Measured properties

[experimental] Sm (Sm type, rhombohedral, R-3m, 9 atoms per cell, 298 K, hexagonal axes): unit cell volume = 298 Å³
[experimental] YbPtIn (hexagonal, ZrNiAl-type, P-62m, Z = 3, single crystal, 300 K, single-crystal X-ray diffraction): unit cell volume = 186 Å³
[experimental] Zn3P2 (D5_9, P42/nmc, 40 atoms per cell): unit cell volume = 746 Å³
[experimental] TbAlNi (P-62m, 9 atoms per cell, diffraction): unit cell volume = 164 Å³
[experimental] CeAs (rock salt, Fm-3m, 8 atoms per cell): unit cell volume = 224 Å³
[experimental] RbLuS2 (R-3m, hexagonal axes, 12 atoms per cell, 293 K, diffraction): unit cell volume = 315 Å³
[experimental] NaNO2 (Imm2, Z = 2, diffraction): unit cell volume = 111 Å³
[experimental] Li2In2SiS6 (Cc, Z = 4, 296 K, diffraction): unit cell volume = 962 Å³
[experimental] UNi2 (MgZn2 type, P63/mmc, Z = 4, X-ray diffraction): unit cell volume = 174 Å³
[experimental] ZrCo (Pm-3m, Z = 1, X-ray diffraction): unit cell volume = 33 Å³
[experimental] LiCrS2 (P-3m1, Z = 1, diffraction): unit cell volume = 62 Å³
[experimental] Co21Sc2B6 (Cr23C6 type (tau), Fm-3m, Z = 4): unit cell volume = 1170 Å³